Simulation summary

r2SCAN+rVV10 predicts that Ba2 O3 Sr1 in P-3m1, trigonal has a volume of 20 Å³ per atom.
r2SCAN+U+rVV10 predicts that Cl6 Cr1 Cu1 Tl1 in C2, monoclinic has a volume of 26 Å³ per atom.
r²SCAN predicts that Sc1 Sr1 Zn4 in P6/mmm, hexagonal has a volume of 21 Å³ per atom.
PBEsol predicts that Au4 Pd3 in I4/mmm, tetragonal has a volume of 16 Å³ per atom.
PET-OMat-S (machine-learned potential) predicts that Al1 Cu4 Y5 in P4/mmm, tetragonal has a volume of 21 Å³ per atom.
HSE06 gives Cu3 O1 Rb1 Se1 in P3m1, trigonal a volume of 25 Å³ per atom.
LDA predicts that Cl1 Co1 Fe1 P1 in Pmm2, orthorhombic has a volume of 15 Å³ per atom.
PET-MAD-S 1.6+D3(BJ) (machine-learned potential) predicts that S1 Te1 W1 in R3m, rhombohedral (at 0.5 GPa) has a volume of 21 Å³ per atom.
HSE06 predicts that Mo1 N3 Rb3 in C2/m, monoclinic has a volume of 23 Å³ per atom.
r2SCAN-L predicts that Pb1 Se2 Sr1 in P4/mmm, tetragonal has a volume of 30 Å³ per atom.
PBEsol gives Ca2 N2 S1 in C2/c, monoclinic (-0.8% uniaxial strain along [010]) a volume of 17 Å³ per atom.
r²SCAN predicts that Mn4AlGe in Pmc21 has a volume of 14 Å³ per atom.
HSE06 gives Co1 Ni1 Y2 in P4/mmm, tetragonal a volume of 20 Å³ per atom.
r2SCAN+rVV10 predicts that Y6C2N in C2/m has a volume of 22 Å³ per atom.
r2SCAN+rVV10 gives ordered La2BiSb0.5As0.5 in P2/m, monoclinic a volume of 34 Å³ per atom.
In the lab, Cs1 Hg1 Se3 Y1 (Cmcm) shows a volume of 30.65 Å³/atom (153 K, diffraction). r2SCAN+rVV10 predicts that Cs1 Hg1 Se3 Y1 in Cmcm, orthorhombic has a volume of 31 Å³ per atom.
r²SCAN predicts that RbAlH2 in Pnma has a volume of 21 Å³ per atom.
r²SCAN gives Al1 C1 Sc2 Zr1 in P4/mmm, tetragonal a volume of 18 Å³ per atom.
r2SCAN+rVV10 predicts that Al2 As1 B2 P3 in P3m1, trigonal has a volume of 16 Å³ per atom.
PBEsol gives Al1 Nb1 O4 in C2/c, monoclinic a volume of 10 Å³ per atom.
r²SCAN gives Ag1 Bi2 Cu1 Mg2 in Pm, monoclinic a volume of 23 Å³ per atom.
As measured, CoP (Pnma) has a volume of 11.66 Å³/atom (diffraction). r2SCAN0 predicts that orthorhombic CoP has a volume of 11 Å³ per atom.
rev-vdW-DF2 gives SnBiSe3 in R-3 (+0.8% biaxial strain in the (0001) plane) a volume of 30 Å³ per atom.
PET-MAD-S 1.6 (machine-learned potential) gives YRu3Si2 in P6/mmm (+1% biaxial strain in the (10-10) plane) a volume of 16 Å³ per atom.